Calculated properties

PBE gives δ-AuSn ((11-20) in-plane biaxial strain of -0.8%) a volume per atom of 24.0 A^3/atom. In experiments on unstrained AuSn (P63/mmc), the volume is 22.35 Å³/atom (diffraction).
a learned potential gives K2Mn3O4 (Ibam) a MLIP-relaxed energy of the most stable alternative polymorph from a structure search relative to the MLIP-relaxed crystal of -13 meV per atom.
SevenNet-l3i5 (machine-learned potential) gives tetragonal Cd2Hg4SSn2Te7 (I4/mmm) a volume per atom of 29.1 A^3/atom.
r2SCAN gives Ga-doped Ge (10^19.92 cm⁻³) grown at 700 °C (remark: an upper limit) a compensating charge density (log10 of the value in cm⁻³) of 12.
r2SCAN predicts that BaCuFeS3 (Ama2) has a magnetization M of 0.00 μ_B/atom.
r2SCAN gives CaGa2Ge2 (P-3m1) a formation enthalpy of -0.37 eV per atom.
rigid-ion Morse (force field) gives ZrSiO4 (I41/amd) a volume per atom of 10.9 A^3/atom. In the lab, it shows a volume of 10.88 Å³/atom (diffraction).
r2SCAN predicts that rhombohedral Mo5N8Si2 (R3m) has a calculated density of 6.95 g/cm^3, a cohesive energy (E_coh) of 5.77 eV per atom and a density of states at the Fermi level of 0.34 per eV per atom.
DD-r2SCANH with spin-orbit coupling predicts that orthorhombic BrH4I3Sr4 (Pmm2) has a lowest direct band-to-band transition energy minus band gap in DD-r2SCANH of 0.02 eV.
PBE predicts that rhombohedral B2BaHfO6 (R-3m) has a calculated density of 5.37 g/cm^3, an energy above the lowest-energy combination of other phases of 12 meV per atom and a cohesive energy (E_coh) of 6.90 eV per atom.
r2SCAN predicts that Al3BAs4O16 (I-4) has a formation enthalpy of -2.07 eV per atom.
r2SCAN predicts that Ti2FeIrSb2 (R3m) has a calculated density of 8.76 g/cm^3, an energy above the lowest-energy combination of other phases of 35 meV per atom, a cohesive energy (E_coh) of 5.00 eV per atom and a density of states at the Fermi level of 0.39 per eV per atom.
r2SCAN predicts that NaSeO2F (Cc) has a total (electronic + ionic) dielectric constant of 7.4.
PBE predicts that cubic strontium stannate has a softest optical mode frequency at q = 0 (negative if unstable) of 54.71 cm-1.
r2SCAN+U+rVV10 predicts that PbMn2O4 (Ama2) has a theoretical smallest direct gap of 1.60 eV.
WC gives α-lithium oxide (strained +2.25% in shear between [001] and [110]) (remark: without LO-TO splitting) an ω_max(Γ) of 546 cm-1. In the lab, unstrained Li2O (antifluorite, Fm-3m) shows a highest zone-centre phonon of 520 cm⁻¹ (powder, Raman spectroscopy).
PBE gives K2S3O10 (C2) a calculated density of 2.07 g/cm^3 and a cohesive energy (E_coh) of 4.30 eV per atom.
r2SCAN+U gives tetragonal nickel tetrafluoride (NiF4) (I4/mmm) a calculated density of 4.01 g/cm^3, an energy above the lowest-energy combination of other phases of 151 meV per atom and a density of states at the Fermi level of 0.54 per eV per atom.
PET-MAD-S 1.6 (machine-learned potential) predicts that CaGe3Se2S2 (P4/mmm) has a Voigt–Reuss–Hill shear modulus of 37.92 GPa, a Hill-averaged Young's modulus of 94.80 GPa, a second-order elastic constant C11 of 158.0 GPa, a second-order elastic constant C12 of 15.96 GPa, a second-order elastic constant C13 of 14.90 GPa and a second-order elastic constant C33 of 161.2 GPa.
PBEsol predicts that zinc-blende aluminum phosphide ((001) in-plane biaxial strain of +1%) (remark: doubtful: the result may have an error that comes from the set-up or the analysis) has a conduction-band effective mass of 0.34 m₀.
PBEsol gives cubic Ba3F8Sr (Pm-3m) a Δn (n_e − n_o) of 0.000.
r2SCAN+rVV10 gives RbPbSnH (P3m1) a volume per atom of 30.4 A^3/atom.
GW (G0W0@PBE) predicts that B1 calcium sulfide (uniaxial strain ∥ [001]: -1%) has a theoretical smallest direct gap of 4.953 eV. Experiment gives unstrained CaS (NaCl structure, Fm-3m) a smallest direct gap of 5.34 eV (2 K, at X).
learned potential, on a structure that it relaxed and DFT didn't predicts that the (11-21) surface of YCuIn (P-62m) has a N adsorption energy from a machine-learned potential (geometry optimized with that potential, not DFT) of -1.85 eV.
PBE gives trigonal CMoV (P3m1) (at the lattice parameters of TaVC) a N(E) within ~0.2 eV of E_F of 0.528 states/eV per atom and an average v_F of 4.267 10⁵ m/s.
r2SCAN predicts that cubic Laves phase LaRh2 has a longitudinal wave speed c_L in a polycrystal of 4.540 km s⁻¹, a transverse wave speed c_T in a polycrystalline solid of 2.178 km s⁻¹ and a Debye characteristic temperature from elastic data of 274.9 K.
PET-MAD-S 1.6 (machine-learned potential) predicts that the (010) surface of alpha-V2O5 (Pmmn) (5.8 Å film) has a surface energy per unit area of 0.73 J/m².
r2SCAN predicts that trigonal LaLi3Sb2 (P-3m1) has a formation enthalpy of -1.03 eV per atom.
HSE06 gives Cu2Pd3F10 (P21/c) a theoretical band gap E_g of 3.27 eV.
r2SCAN gives tetragonal Bi4In5Pb (I-4) a formation enthalpy of -0.02 eV per atom.
r2SCAN predicts that triclinic PtSSe (P1) has a N(E) within ~0.4 eV of E_F of 0.146 states/eV per atom.
r2SCAN+U predicts that monoclinic CaO3V (P21/c) has a volume per atom of 10.8 A^3/atom.